ordered W₀.₅Mo₀.₅O₃ (space group #6) / DFT-LDA (remark: doubtful) / CBM effective mass: 0.70 m₀
WSTe (space group #216), on the lattice of ReSTe / DFT-LDA / electronic DOS in a window of about ±0.4 eV centered on the Fermi energy: 0.599 states/eV per atom
LiSi₂P₃ (space group #44) / r2SCAN meta-GGA / atomic volume: 19.0 Å³ per atom
NiIn₂ (space group #140) / DFT-LDA (remark: without LO-TO splitting) / highest Γ-point phonon frequency: 221 cm^-1
BaNi2S2 (space group I4/mmm) / r²SCAN, from the optical spectrum / Drude plasma frequency: 1.21 eV
K3Ag4O8 (space group Cmmm) / r2SCAN meta-GGA / D_calc: 4.44 g/cc / energy above the lowest-energy combination of other phases: 69 meV/atom / cohesive energy (E_coh): 3.03 eV atom⁻¹ / electronic DOS g(EF): 0.35 per eV per atom
zinc cyanamide (space group #119) / a calculation of effective masses (r²SCAN on HSE06's structure, without spin-orbit coupling) / hole effective mass in the lightest direction: 0.53 m₀ / mh* along the heaviest direction: 1.43 m₀ / splitting between the top two valence bands at the VBM: 0.00 eV / smallest r2SCAN-calculated vertical energy difference between the electron band and the next band near the CB edge: 3.26 eV / minimum VB1–VB2 splitting over states near the VBM: 0.00 eV
SnMgYb (space group #62) / r2SCAN meta-GGA / D_calc: 6.73 g/cc / energy above the lowest-energy combination of other phases: 14 meV/atom / cohesive energy (E_coh): 2.95 eV atom⁻¹ / electronic DOS g(EF): 0.62 per eV per atom
Al2TeO6 (space group P-31m) / r2SCAN meta-GGA / atomic volume: 9.3 Å³ per atom
CdAu (space group #194) / DFT (PBEsol) / electronic DOS in a window of about ±0.2 eV centered on the Fermi energy: 0.267 states/eV per atom / average vF: 11.23 10⁵ m/s / direction-averaged ωp: 7.267 eV / in-plane Drude plasma frequency: 7.370 eV / bare c-axis plasma frequency ωp,c: 7.057 eV / (ρλ)_avg over directions: 11.77 10⁻¹⁶ Ω m²
RhPSe (space group #29) / r2SCAN meta-GGA / D_calc: 7.13 g/cc / energy above the lowest-energy combination of other phases: -128 meV/atom / cohesive energy (E_coh): 4.54 eV atom⁻¹; vs experiment: RhPSe (pyrite-type derivative): density 7.26 g/cm³ (298 K, ordered, X-ray density)
ZrO2 (space group P42/nmc), +3% biaxial strain in the (001) plane / DFT (PBEsol) (remark: without LO-TO splitting) / highest Γ-point phonon frequency: 622 cm^-1; vs experiment: unstrained ZrO2 (tetragonal, P42/nmc): highest zone-centre phonon 648 cm⁻¹ (powder, Raman spectroscopy)